Computed values

Compound & Symmetry & System & lab value & Method & Remark & Result \\
\hline
Nb$_{4}$O$_{5}$N$_{3}$ & Cm & - & - & r2SCAN & - & shear modulus 63 GPa; Young's modulus 169 GPa \\
C$_{20}$H$_{30}$N$_{8}$O$_{8}$ & P-1 & - & - & r²SCAN+rVV10 shifted to the HSE06 gap & - & refractive index at 589 nm (at 13° from a) 1.52; refractive index at 589 nm (at 38° from b) 1.85; refractive index at 589 nm (at 20° from c) 1.90 \\
Pb(BF$_{4}$)Cl(121) surface & Pmn2$_{1}$ & - & - & r²SCAN+rVV10 & - & surface energy 0.4 J/m² \\
Sc3MoB7 & Cmcm & - & - & r2SCAN & - & permittivity at 633 nm (ε1) 6.7; permittivity at 633 nm (ε2) 17 \\
MnSnSb$_{2}$O$_{8}$ & Cmmm & - & - & r²SCAN+U & - & bulk over shear modulus 2.10; longitudinal sound speed 6.91 km/s; transverse sound speed 3.73 km/s; mean sound speed 4.16 km/s; Debye temperature 543 K; minimum lattice thermal conductivity 1.5 W/(m K) \\
Nb$_{2}$Ni$_{3}$Ga & Fmmm & - & - & r2SCAN & - & formation energy -0.3 eV per atom \\
YInS$_{3}$ & P2$_{1}$/m & - & - & r²SCAN+rVV10 shifted to the HSE06 gap & - & onset of direct absorption at 1 per μm 3.25 eV; computed onset above band gap 0.25 eV; onset of direct absorption at 10 per μm 3.68 eV; direct absorption at 589 nm 0.00 per μm; efficiency of an ideal solar cell 0.5 μm thick by direct absorption 2.4 % \\
PbScInCl6 & P312 & - & - & r²SCAN+rVV10 & - & volume 31 Å³ per atom \\
BaZrSb$_{2}$ & R-3m & - & - & r²SCAN+rVV10 & - & formation energy -1.0 eV per atom \\
I41md NbP(001) on F-43m GaAs(110) & - & - & - & r²SCAN+rVV10 & - & shortest distance across 2.59 Å \\
Ca$_{6}$Sn$_{2}$O(111) surface & Fm-3m & film 5.6 angstroms in thickness & - & PBEsol & - & surface energy 0.8 J/m² \\
ordered HfTaS0.5Se3.5 & P3m1, no. 156 & - & - & rev-vdW-DF2 & - & density of states within about 0.4 eV of the Fermi level 0.373 states/eV per atom \\
RaGdCuO$_{2}$(BO$_{3}$) & P4bm & - & - & r²SCAN+U & One compound that might be among its lowest competing phases, Ra2GdCu3O7 (structure by analogy, space group Pmmm, with 13 atoms in its primitive cell), went uncalculated, so the energy above the hull may be too low & energy above hull 0.0 meV/atom \\
Mn$_{3}$Sn$_{3}$Te$_{2}$O$_{16}$ & Cm & - & - & r²SCAN+U & - & electrons per atom (filled shells, Mn 3d) 5.0; band centre from the valence band top (filled shells, Mn 3d) -3.96 eV; electrons per atom (filled shells, Sn 5s) 0.6; band centre from the valence band top (filled shells, Sn 5s) -8.10 eV; electrons per atom (filled shells, Sn 5p) 0.9; band centre from the valence band top (filled shells, Sn 5p) -5.72 eV \\
LaMn$_{3}$Si$_{2}$ & C2/m & - & - & r2SCAN & - & log moment slope with log volume 0.79; hydrostatic bulk modulus 79.4 GPa \\
LiTiV2O6 & P1 & - & - & r²SCAN+U & - & effective density of valence states at 300 K 4.7e+20 per cm³; distance to the next valence band of its spin 0.15 eV; distance to the valence top of the other spin 2.19 eV \\
CuInSnTe4 & I-4 & - & - & HSE06 & - & computed band gap 1.2 eV \\
BaPdZn$_{3}$ & Pm-3m & - & - & r2SCAN & - & plasma frequency 3.02 eV; rms Fermi velocity 4.83 ×10⁵ m/s; resistivity times mean free path 29.6 ×10⁻¹⁶ Ω m² \\
chalcopyrite AgGaSe$_{2}$ & - & - & bulk modulus 65 GPa (chalcopyrite) & r2SCAN & - & highest mode slope 6.6 cm-1/GPa; highest mode Gruneisen parameter 1.58; least Gruneisen parameter of modes from 50 cm-1 0.1; bulk modulus 58 GPa \\
La$_{2}$Ir$_{4}$InAs$_{3}$ & P-4m2 & - & - & r2SCAN & - & resistivity times mean free path along worst axis 22.2 ×10⁻¹⁶ Ω m² \\
Mg4IrCuSn2 & P-6m2 & - & - & PET-OMAD-S (machine-learned potential) & - & formation energy -0.3 eV per atom \\
Ag$_{3}$Ga$_{3}$Al$_{2}$ & C2/m & - & - & r2SCAN & - & field gradient Vzz (Al) 1.88 ×10²¹ V/m²; field gradient's asymmetry (Al) 0.11; quadrupole coupling size (Al) 6.65 MHz; highest NQR line (Al) 1.99 MHz \\
Mg$_{14}$ZrSn & P-6m2 & - & - & r2SCAN & - & states at Fermi level with spin-orbit coupling 0.42 per eV per atom \\
Hf2CrMn3 & R-3m & +1.5% uniaxial strain along [1-100] & - & PBEsol & - & lowest optical phonon at the zone centre (negative if imaginary) 143.7 cm⁻¹ \\
α-AgGaO$_{2}$ & R-3m & - & - & r²SCAN+SOC & The undoped crystal's own electrons and holes change the coefficient by 10 μV/K or more up to 10¹⁸ per cm³ at 900 K, and the second set's often at heavier doping and lower temperature too. Those values hang on the gap, and on giving electrons and holes the same relaxation time. r2SCAN usually makes a gap too narrow. HSE06 gives these bands a gap of 2.01 eV & undoped Seebeck coefficient with scattering by density of states (600 K) -884 μV/K; undoped Seebeck coefficient with scattering by density of states (900 K) -584 μV/K \\
SrRu$_{2}$Al$_{10}$ & Cmcm & - & - & r2SCAN & metallic, and in good metals electrons carry most of the heat & bulk over shear modulus 1.55; longitudinal sound speed 6.94 km/s; transverse sound speed 4.09 km/s; mean sound speed 4.53 km/s; Debye temperature 529 K; minimum lattice thermal conductivity 1.3 W/(m K) \\
ordered Ga$_{0.75}$Al$_{0.25}$P & I-42m & Ga on the Al site, under the most favorable growth conditions for the defect & - & r²SCAN with HSE06 band edges & - & formation energy with Fermi level in mid gap -0.01 eV \\
monoclinic AlNbO$_{4}$ & - & vanadium-for-Nb substitution & - & r²SCAN with HSE06 band edges & - & zero phonon line (hole capture at charge -1) 3.59 eV; relaxation energy (hole capture at charge -1) 0.94 eV; mean phonon energy (hole capture at charge -1) 84 meV; lower bound on the Huang Rhys factor (hole capture at charge -1) 11.1; emission peak if radiative (hole capture at charge -1) 2.65 eV \\
Rb2Pt(H2O2)(CN)4 & C2/c & - & - & r2SCAN & - & formation energy -0.3 eV per atom \\
AuSi & P6$_{3}$/mmc & - & - & r²SCAN+SOC & - & formation energy 0.2 eV per atom \\
ZnSn$_{2}$F$_{6}$ & P2$_{1}$/c & T = 300 K & - & r2SCAN & - & lattice thermal conductivity 0.87 W/(m K); isotopically pure lattice thermal conductivity 0.87 W/(m K); lattice thermal conductivity in 100 nm grains 0.79 W/(m K); lattice thermal diffusivity 0.43 mm²/s; isochoric heat capacity 2.02 MJ/(m³ K); heat capacity weighted anharmonic linewidth percent of frequency 6.4 \\
Li2O & P42/mnm & (101) surface, 10.0 Å film & bulk Li2O (Fm-3m): band gap 8.0 eV & sX-LDA & - & computed band gap 4.1 eV \\